Simulation summary

## hexagonal Hf$_{2}$Fe$_{3}$Ge (space group P6$_{3}$/mmc)
r²SCAN results
calculated band gap including spin-orbit coupling: 0.00 eV

## hexagonal Ta$_{4}$AlC$_{3}$ (space group P6$_{3}$/mmc)
r²SCAN results
calculated band gap including spin-orbit coupling: 0.00 eV
experiment: band gap = 0 eV (β, metallic, no gap)

## trigonal Pt$_{3}$Zn$_{2}$Al (space group P-3m1)
r²SCAN results
calculated band gap including spin-orbit coupling: 0.00 eV

## Ba8Au5F (space group I-4)
r²SCAN results
calculated band gap including spin-orbit coupling: 0.00 eV

## Y2IrGe2 (space group P4/mbm)
r²SCAN results
calculated band gap including spin-orbit coupling: 0.00 eV

## tetragonal FePd$_{9}$Sn$_{2}$ (space group P4/mmm)
r²SCAN results
calculated band gap including spin-orbit coupling: 0.00 eV

## hexagonal Yb$_{5}$Pt$_{3}$ (space group P6$_{3}$/mcm)
r²SCAN results
calculated band gap including spin-orbit coupling: 0.00 eV

## tetragonal ordered SnTe$_{0.8}$S$_{0.2}$ (space group I4/mmm)
r²SCAN+rVV10 results
calculated band gap including spin-orbit coupling: 0.00 eV

## Pt6AgIn8 (space group R-3)
r²SCAN results
calculated band gap including spin-orbit coupling: 0.00 eV

## cubic Rh$_{3}$BiH (space group Pm-3m)
r²SCAN results
calculated band gap including spin-orbit coupling: 0.00 eV

## CuAl$_{x}$Sc$_{1-x}$O$_{2}$ (x = 0.5) (space group P6$_{3}$/mmc), disordered solid solution
HSE results
calculated band gap including spin-orbit coupling: 3.56 eV
calculated minimum direct energy gap: 3.79 eV
calculated band gap bowing parameter: 0.80 eV

## tetragonal Zr$_{2}$Ir$_{9}$Zn (space group P4/mmm)
r²SCAN results
calculated band gap including spin-orbit coupling: 0.00 eV

## tetragonal Na$_{5}$AgI$_{4}$ (space group I4/mmm)
derived from HSE06 and from r²SCAN's bands fitted to HSE06's (with spin-orbit coupling) results
calculated band gap including spin-orbit coupling: 1.43 eV

## orthorhombic NiSnS (space group Pca2$_{1}$)
r²SCAN results
calculated band gap including spin-orbit coupling: 0.00 eV

## orthorhombic PbMg$_{40}$Zn$_{7}$N$_{32}$ (space group Imm2)
r²SCANh results
calculated band gap including spin-orbit coupling: 1.09 eV
theoretical density: 3.51 g/cm3
formation energy with respect to competing phases: 143 meV/atom

## LiBa4Sb3O12 (space group Im-3m)
HSE results
calculated band gap including spin-orbit coupling: 3.51 eV

## hexagonal UOs$_{2}$ (space group P6$_{3}$/mmc)
r²SCAN results
calculated band gap including spin-orbit coupling: 0.00 eV

## (Y$_{x}$Lu$_{1-x}$)$_{2}$O$_{3}$ (x = 0.75) (space group Ia-3), disordered solid solution
HSE results
calculated band gap including spin-orbit coupling: 5.39 eV
calculated minimum direct energy gap: 5.62 eV
calculated band gap bowing parameter: 0.22 eV
E$_{g}$ bowing b including spin-orbit effects: 0.81 eV

## monoclinic Rb$_{2}$Hg$_{2}$PuTe$_{4}$ (space group C2/m)
r²SCAN+rVV10 results
calculated band gap including spin-orbit coupling: 0.00 eV

## PdPtZn (space group Cm)
r²SCAN results
calculated band gap including spin-orbit coupling: 0.00 eV

## Y2PTe (space group R-3m)
r²SCAN+rVV10 results
calculated band gap including spin-orbit coupling: 0.00 eV

## AgIn$_{x}$Ga$_{1-x}$Te$_{2}$ (x = 0.5) (space group I-42d), disordered solid solution
HSE results
calculated band gap including spin-orbit coupling: 0.91 eV
calculated band gap bowing parameter: 0.11 eV
experiment: AgIn0.5Ga0.5Te2 (alloy, I-42d): band gap = 1.16 eV (film, 295 K, optical absorption edge)

## monoclinic Zr$_{3}$Pd$_{4}$Sb$_{4}$ (space group Pm)
HSE results
calculated band gap including spin-orbit coupling: 0.00 eV

## Hf4Ti2In3 (space group C2/m)
r²SCAN results
calculated band gap including spin-orbit coupling: 0.00 eV